First-principles data

Formula	Symmetry	Case	expt.	Theory	Result
half-Heusler HfPtSn	-	-	-	HSE06+D3	calculated min. direct gap 2.51 eV
Mo<sub>2</sub>P<sub>4</sub>O<sub>15</sub>	P2<sub>1</sub>/c, monoclinic	-	-	HSE06 hybrid DFT	calculated min. direct gap 3.38 eV
BaSr<sub>2</sub>Cu<sub>2</sub>Cd<sub>2</sub>P<sub>4</sub>	P-3, trigonal	-	-	HSE06 hybrid DFT	calculated min. direct gap 1.27 eV; mass density 5.16 g cm⁻³
BaPbF<sub>6</sub>	R-3, rhombohedral	-	-	HSE06 hybrid DFT	calculated min. direct gap 5.51 eV; calculated electronic band gap E<sub>g</sub> with SOC included 5.37 eV; calculated direct gap E<sub>g</sub>,dir with spin-orbit coupling included 5.51 eV
LaCuMgFeO<sub>6</sub>	Pc, monoclinic	-	-	HSE06 hybrid DFT	calculated min. direct gap 1.09 eV
Y<sub>2</sub>MnN<sub>3</sub>	Immm, orthorhombic	-	-	HSE06 hybrid DFT	calculated min. direct gap 1.31 eV
Ag(BF4)F	P4/n	-	-	r2SCAN meta-GGA	calculated min. direct gap 0.93 eV
alpha-Mn<sub>2</sub>SiO<sub>4</sub>	-	-	-	r2SCAN+U	calculated min. direct gap 2.80 eV
YRuO<sub>4</sub>(O<sub>2</sub>)Cl	P-1, triclinic	-	-	r2SCAN+rVV10	calculated min. direct gap 0.89 eV
K<sub>3</sub>P	P6<sub>3</sub>/mmc, hexagonal	-	-	HSE06 hybrid DFT	calculated min. direct gap 0.95 eV; calculated electronic band gap E<sub>g</sub> with SOC included 0.88 eV
LiZnP	F-43m, cubic	based on the r2SCAN crystal structure	-	r2SCAN0	calculated min. direct gap 3.54 eV
SiO<sub>2</sub>	P2<sub>1</sub>/c, monoclinic	-	SiO2 (P42/mnm): optical gap 8.75 eV (single crystal, 290 K, optical absorption threshold); SiO2 (phase not stated): band gap 9.0 eV (indirect)	HSE06 hybrid DFT	calculated min. direct gap 7.57 eV; calculated electronic band gap E<sub>g</sub> with SOC included 7.56 eV